Simulation summary

Sr2Bi2O5 (Pnma) by MS2 => formation energy per atom -1.99 eV per atom
GePd4Si (Pnma) by r2SCAN => theoretical density 9.96 g cm⁻³, signed distance to the hull of all other phases (positive above) 2 meV atom⁻¹, cohesive energy (E_coh) 4.78 eV per atom, density of states at the Fermi energy 0.21 per eV per atom
La8As5P (I-4) by r2SCAN+rVV10 => distance between the nearest lanthanum and phosphorus atoms 2.96 angstrom, distance between the nearest lanthanum and arsenic atoms 3.02 angstrom
Ge2SbTe2 (R3m), (10-17) facet by r2SCAN+rVV10 => E_surf 0.46 J/m²
rubidium platinum sulfide Rb2Pt3S4 (Fmmm), hydrogen in an interstitial position by HSE06 => (0/+) CTL above the VBM 1.62 eV, (0/+) CTL below the CBM 0.75 eV, (-/0) CTL above the VBM 2.30 eV, (-/0) CTL below the CBM 0.07 eV
C20H22B2N2O14 (P-1) by r2SCAN+rVV10 => average Bader volume of C 8.9 Å^3, average Bader volume of H 3.4 Å^3, average Bader volume of B 1.9 Å^3, average Bader volume of O 17.1 Å^3, average Bader volume of N 12.9 Å^3
Mg4ScAg3 intermetallic (Im-3m) by r2SCAN-L => mean atomic volume 19.5 Å^3/atom
PbMgSnSe3 (Imm2) by HSE06 (remark: doubtful) => hole effective mass (harmonic mean over directions) 0.293 m0
Al2O7Si2 (P21/c) by G0W0 from r2SCAN => calculated fundamental band gap from G₀W₀ 8.79 eV
La5MgZn4 intermetallic (P4/mmm) by r2SCAN => bare Drude plasma energy 3.55 eV, minimum principal-axis bare plasma energy ħω_p,min 2.90 eV, energy of the lowest-lying plasmon 11.56 eV, localized surface plasmon resonance quality factor −ε_1/ε_2 at 633 nm 0.24, absorptance averaged over the solar spectrum in the opaque limit 37 %, luminous transmittance T_lum for a 10 nm thin film 22 %
In2PSb (C2/m) by SOGGA11 => lowest optical-branch frequency at the BZ center (negative for an imaginary mode) 90.26 cm^-1
barium palladium selenide BaPd2Se4 (P21/m) by r2SCAN+rVV10 => mean Bader charge on barium atoms 1.48 e, mean Bader charge on palladium atoms 0.15 e, mean Bader charge on selenium atoms -0.45 e
Fe3GaAl2 intermetallic (P4/mmm) by PBEsol+DMFT => largest paramagnetic-state d-shell local moment at long times 0.641 μ_B, largest instantaneous d-electron local moment 1.767 μ_B, effective mass enhancement 1.778
Ag2B2SSe3 (C2), n-type carriers by r2SCAN+SOC => highest power factor normalised by the relaxation time at room temperature 9.5 ×10¹⁰ W/(m K² s), highest power factor normalised by the relaxation time at 600 K 31 ×10¹⁰ W/(m K² s), highest power factor normalised by the relaxation time at 900 K 53 ×10¹⁰ W/(m K² s)
cesium iron sulfide Cs3Fe2S4 (Pnma) by HSE06 => calculated min. direct gap 2.75 eV
ZnO (zinc(II) oxide), tin substituting for zinc next to hydrogen in an interstitial position by HSE06 => metastable (+/2+) CTL above the VBM 0.91 eV, metastable (+/2+) CTL below the CBM 1.62 eV
Co2Ir intermetallic (Cm) by r2SCAN+SOC => magnetocrystalline anisotropy K 12.8 MJ/m³, magnetic anisotropy ΔE 1.5 meV per magnetic atom, magnetic anisotropy field H_K 23 T, magnetic hardness parameter κ 2.91, theoretical limit of the magnetic energy product (BH)_max 377 kJ/m³, spin magnetization 1.38 T
scandium tantalum boride Sc2TaB2 (C2/c) by HSE06 => N(E) within ~0.4 eV of E_F 0.508 states/eV per atom
CaZrTeO6 (P312) by a hybrid's calculation of manganese's light (HSE06 ΔSCF on r2SCAN+U's structure, scaled to measurement) => Mn²⁺ emission energy 2.48 eV
FrNi2Se3 (R-3m) by r2SCAN+rVV10 => distance between the nearest nickel and selenium atoms 2.31 angstrom, distance between the nearest francium and nickel atoms 3.54 angstrom
AsGa4P3 (P-43m) by r2SCAN => DOS-weighted average of E − E_VBM over occupied As 4p states -2.84 eV, 3p orbital population per P atom (occupied states) 3.7, DOS-weighted average of E − E_VBM over occupied P 3p states -3.18 eV
Hf3CuZn2 intermetallic (P4/mmm) by r2SCAN (remark: metallic, and in good metals electrons carry most of the heat) => Pugh's ratio B/G 2.71, P-wave velocity V_P 4.03 km/s, S-wave velocity V_S 2.00 km/s, average elastic wave velocity v_m 2.25 km/s, θ_D 259 K, minimum phonon thermal conductivity 0.67 W/(m·K)
Fm-3m TaC (100)/Pnma BeAl2O4 (100) stack by r2SCAN+rVV10 => minimum distance across the interface d_min 2.05 angstrom, interface dipole -0.0717 eV
BiInRuO6 (P-31c) by r2SCAN => free-carrier plasma frequency 1.37 eV, v_F,rms 2.36 ×10⁵ m/s, ρ_0 × λ 81.9 ×10⁻¹⁶ Ω m², minimum plasma frequency 1.27 eV, highest plasma frequency ω_p in any direction 1.41 eV, product of bulk resistivity and mean free path (ρ_0λ) along the optimal axis 79.1 ×10⁻¹⁶ Ω m²
As2GaIn3N2 (Cm), -1% equibiaxial strain in (010) by r2SCAN => lowest optical-branch frequency at the BZ center (negative for an imaginary mode) 47.41 cm^-1
calcium gallium antimonide Ca5Ga2Sb6 (Pbam), gallium vacancy, at the allowed chemical potentials that minimize its formation energy by r2SCAN+rVV10 with HSE06 band edges => E_f(q = +1, E_F = E_VBM) 0.65 eV, E_f(q = 0, E_F = E_VBM) 1.01 eV, E_f(q = -1, E_F = E_VBM) 1.43 eV
sodium calcium nickel fluoride Na2CaNiF6 (P21/c) by r2SCAN+U => effective hole mass parallel to b 26 m0, hole effective mass at 6° from the c axis 34 m0
Fm-3m Pt (100)/Cmc21 Bi2SiO5 (100) stack, fit 3 by r2SCAN+rVV10 => minimum distance across the interface d_min 2.02 angstrom, interface dipole 0.0382 eV
Al3AsSb2 (P63mc), neutral aluminum vacancy (next to 3 As and 1 Sb), supercell size: 48 atoms, reference: pure elements by PBEsol (remark: doubtful) => energy of formation 2.97 eV
C8H8Cu2N8 (P21/c), Si on N's site, site 4e at 0.32 0.04 0.6 by HSE06 => (0/+) CTL above the VBM 0.89 eV, (0/+) CTL below the CBM 3.20 eV, (-/0) CTL above the VBM 2.13 eV, (-/0) CTL below the CBM 1.96 eV
yttrium silver tin sulfide Y3Ag4SnS8 (R-3m) by r2SCAN => ρλ figure of merit along the worst transport axis 123 ×10⁻¹⁶ Ω m²
tantalum cobalt iridium germanide Ta4Co3IrGe4 (R3m) by r2SCAN (remark: doubtful: the average over energy may be far from the value at the Fermi level itself, and can even change the other way) => N(E) within ~0.4 eV of E_F 0.429 states/eV per atom